Calculated properties

Mg2IrCu3 (R-3m) by DFT (PBEsol) => bulk modulus K 132 GPa
monoclinic WGeAs (C2/m) by r2SCAN meta-GGA => bulk modulus K 160 GPa
rock-salt SnTe (Fm-3m) by r2SCAN meta-GGA => bulk modulus K 44 GPa; vs measured: bulk modulus 37.8 GPa (isotropic average of measured elastic constants)
tetragonal Ga₂MgY (P4/mmm) by r2SCAN meta-GGA => bulk modulus K 66 GPa